Formula	Space group	System	experiment	Method	Remark	Result
(010)-oriented double perovskite La2ZnRhO6 surface	-	terminated by 2 O, with La beneath	-	DFT-r2SCAN	-	surface energy per unit area 1.3 J/m^2
CsTbZnS3	Cmcm	-	-	r2SCAN+rVV10	-	mean atomic volume 27 Å³ per atom
AlIn2As3	Cmc2_1	-	-	DFT-PBEsol	-	longitudinal wave speed cL in a polycrystal 4.451 km s⁻¹; vt (polycrystal) 2.420 km s⁻¹; θD^el 270.8 K
MgHg2Cd2Se5	I-4m2	electrons	-	HSE06+SOC	-	S (600 K, doping 1e+18 cm⁻³) -293 μV K⁻¹; S (600 K, doping 1e+19 cm⁻³) -125 μV K⁻¹
MnTi4Se8	C2/m	-	-	DFT-r2SCAN	-	d(log moment)/d(log volume) 1.36; inverse volume compressibility 43.8 GPa
Zn8MnTa15N32	P1	-	-	DFT-r2SCAN	-	ρ 9.40 g/cm^3; ΔE vs. competing phases 55 meV/atom; cohesive energy of the solid 6.06 eV per atom; density of states at the Fermi level 0.18 per eV per atom
ZnGeO3	P4/mbm	-	-	DFT-HSE06	-	calculated Eg (direct) 3.20 eV
CaPd3O4	Pm-3n	-	-	DFT-r2SCAN	-	ρ 7.35 g/cm^3; ΔE vs. competing phases -103 meV/atom; cohesive energy of the solid 4.56 eV per atom; density of states at the Fermi level 0.13 per eV per atom
ScPt2Ge	P6_3/mmc	-	-	DFT-r2SCAN	-	intraband plasma frequency 4.42 eV; Fermi velocity vF (rms) 6.14 ×10⁵ m/s; product of resistivity and mean free path 16.7 ×10⁻¹⁶ Ω m²; ωp,min 2.28 eV; largest principal plasma frequency 5.16 eV; ρλ product along the best axis 12.5 ×10⁻¹⁶ Ω m²
FrAlCr2O8	P-3m1	-	-	r2SCAN+U	-	Al 3p orbital occupancy per atom 0.6; normalized first moment of the occupied Al 3p projected density of states about the VBM -4.74 eV; Cr 3d orbital occupancy per atom 3.9; normalized first moment of the occupied Cr 3d projected density of states about the VBM -3.95 eV; O 2p orbital occupancy per atom 4.8; normalized first moment of the occupied O 2p projected density of states about the VBM -2.47 eV
CuInS2(110)/ZnSe(110)	-	-	-	r2SCAN+rVV10 with dielectric-dependent hybrid r2SCAN band edges	-	band offset VBM(film) − VBM(substrate) 0.71 eV
Sc4GaPSe2	P2/m	-	-	DFT-r2SCAN	-	intraband plasma frequency 2.58 eV; Fermi velocity vF (rms) 4.69 ×10⁵ m/s; product of resistivity and mean free path 36.1 ×10⁻¹⁶ Ω m²; ωp,min 2.41 eV; largest principal plasma frequency 2.81 eV; ρλ product along the best axis 33.5 ×10⁻¹⁶ Ω m²
Al2Se3	Cc	Se vacancy (V_Se), site 4a at 0.36 0.41 0.12	-	DD-RSH-CAM	further charges may be stable	ε(2+/0) − Ev 1.27 eV; Ec − ε(2+/0) 2.23 eV
Ga4N2PSb	Pmm2	-	-	v2-sregTM	-	average DOS within approximately ±0.4 eV of the Fermi level 0.173 states/eV per atom
HgC4N2H4Br2	C2/m	-	-	r2SCAN+rVV10	-	distance to the convex hull 249 meV/atom; cohesive energy of the solid 4.22 eV per atom; ρ 4.00 g/cm^3; DFT+SOC formation energy -0.104 eV per atom
(101)-oriented LaNi2Sn2 surface	P4/nmm	La-terminated, with NiSn beneath	-	DFT-r2SCAN	-	isotropic surface stress f (tensile positive) 1.5 N/m
amorphous Al79B21 oxide	-	-	-	r2SCAN+rVV10	a learned potential made the glass	cv (harmonic, 500 K) 1.05 kJ/(kg K); cv (harmonic, 600 K) 1.12 kJ/(kg K)
amorphous In–Zn–Hf–O (31.1 at.% In, 7.4 at.% Zn, 2.5 at.% Hf and 59 at.% O)	-	-	-	r2SCAN+rVV10	a learned potential made the glass; this method failed its lab check; its conductivities tend to be low	κAF(600 K) 0.916 W m-1 K-1
Ca4TcN5	I4	-	-	DFT-HSE06	-	calculated bandgap 1.9 eV
RhSbS	Pca2_1	at 300 K	-	DFT-r2SCAN	-	phononic part of the thermal conductivity for heat flow along the crystallographic a axis 19 W m-1 K-1; lattice thermal conductivity κl in the b direction 17 W m-1 K-1; κL along c 21 W m-1 K-1
Ce3WN6	Cmc2_1	-	-	DFT-r2SCAN	-	distance to the convex hull 0.0 meV/atom; cohesive energy of the solid 6.29 eV per atom; ρ 7.61 g/cm^3; DFT+SOC formation energy -1.425 eV per atom
VGa12Al6	R-3	-	-	DFT-r2SCAN	-	E_form 0.0 eV per atom
cubic BiF3	-	-	volume = 12.09 Å³/atom (295 K, diffraction)	BLYP+D3	-	mean atomic volume 13 Å³ per atom
Ru3IrO8	Immm	at 600 K	-	DFT-r2SCAN	-	lattice thermal conductivity (kL) 29 W m-1 K-1; κ_lat without phonon-isotope scattering 29 W m-1 K-1; lattice thermal conductivity of a polycrystal with 100 nm grains 16 W m-1 K-1; lattice thermal diffusivity αL 8.0 mm²/s; constant-volume volumetric heat capacity ρc_v 3.58 MJ/(m³ K); heat-capacity-weighted anharmonic phonon linewidth as a percentage of frequency 0.89